According to DFT (r2SCAN), TiV2Mo2 (space group Cmcm) has a bulk modulus of 196 GPa.
At the r2SCAN+rVV10 level, Sn2(BF4)F3 (space group No. 62) shows a bulk modulus of 21 GPa.
At the r2SCAN+rVV10 level, Ag2In2GeSe6 (space group No. 9) shows a bulk modulus of 35 GPa.
According to DFT (r2SCAN), CaAg4Al8 (space group I4/mmm) has a bulk modulus of 90 GPa.
At the DFT (r2SCAN) level, IrO3 (space group P6322) shows a bulk modulus of 195 GPa.
At the r2SCAN+U level, CaMnTi2O6 (space group No. 105) shows a bulk modulus of 186 GPa.
At the DFT (r2SCAN) level, CaMgAuSi2 (space group I-4m2) (on the lattice of SrMgAuSi2) shows a bulk modulus of 62 GPa.
According to PET-MAD-S 1.6 (machine-learned potential), SrCaMgPBi (space group No. 36) has a bulk modulus of 37 GPa.
At the DFT (r2SCAN) level, Rh4Si3As (space group Pm) shows a bulk modulus of 198 GPa.
At the MACE-MPA-0 (machine-learned potential) level, MgLi2PbS4 (space group No. 121) shows a bulk modulus of 37 GPa.
According to DFT (r2SCAN), TlBe2(BO3)F2 (space group R32) has a bulk modulus of 60 GPa.
According to r2SCAN+rVV10, Y6BiP4 (space group No. 63) has a bulk modulus of 79 GPa.
According to DFT (r2SCAN), K3NaV2O7 (space group No. 12) has a bulk modulus of 39 GPa.
At the DFT (r2SCAN) level, BaRhZn2 (space group No. 160) shows a bulk modulus of 57 GPa.
In experiments on Ca2N (R-3m), the bulk modulus is 48.9 GPa (powder, synchrotron XRD in a diamond anvil cell without pressure medium). According to DFT (LDA), Ca2N (space group No. 166) has a bulk modulus of 39 GPa.
At the DFT (r2SCAN) level, Y3Fe2Si3 (space group No. 63) shows a bulk modulus of 93 GPa.
According to DFT (r2SCAN), SrPb2Br6·5H2O (space group No. 15) has a bulk modulus of 22 GPa.
According to r2SCAN+rVV10, LaY7O12 (space group No. 15) has a bulk modulus of 149 GPa.
According to DFT (r2SCAN), Fe2As3Se (space group Pm) has a bulk modulus of 111 GPa.
At the MACE-MPA-0 (machine-learned potential) level, Cd3S2O (space group No. 9) shows a bulk modulus of 62 GPa.
At the DFT (r2SCAN) level, CaLaPtAu (space group Amm2) shows a bulk modulus of 71 GPa.
At the DFT (r2SCAN) level, Pt3Ag2 (space group No. 166) shows a bulk modulus of 196 GPa.
At the DFT (r2SCAN) level, Sr3Ag2O5 (space group Immm) shows a bulk modulus of 100 GPa.
At the EAM (force field) level, Co10CuPd (space group No. 8) shows a bulk modulus of 178 GPa.
According to DFT (r2SCAN), Sc6Co2Rh (space group Immm) has a bulk modulus of 87 GPa.
At the DFT (r2SCAN) level, La8Sn5Te (space group No. 82) shows a bulk modulus of 50 GPa.
According to DFT (r2SCAN), K2MgO2 (space group No. 72) has a bulk modulus of 50 GPa.
At the DFT (r2SCAN) level, Sc3MgAl12 (space group No. 123) shows a bulk modulus of 89 GPa.
According to DFT (r2SCAN), FeON (space group No. 139) has a bulk modulus of 157 GPa.
According to DFT (r2SCAN), Bi3Pt3O11 (space group No. 201) has a bulk modulus of 161 GPa.
According to rev-vdW-DF2, BaHfBi2 (space group No. 166) has a bulk modulus of 45 GPa.
According to DFT (r2SCAN), Tutton salt K2Cu(SeO4)2·6H2O has a bulk modulus of 25 GPa.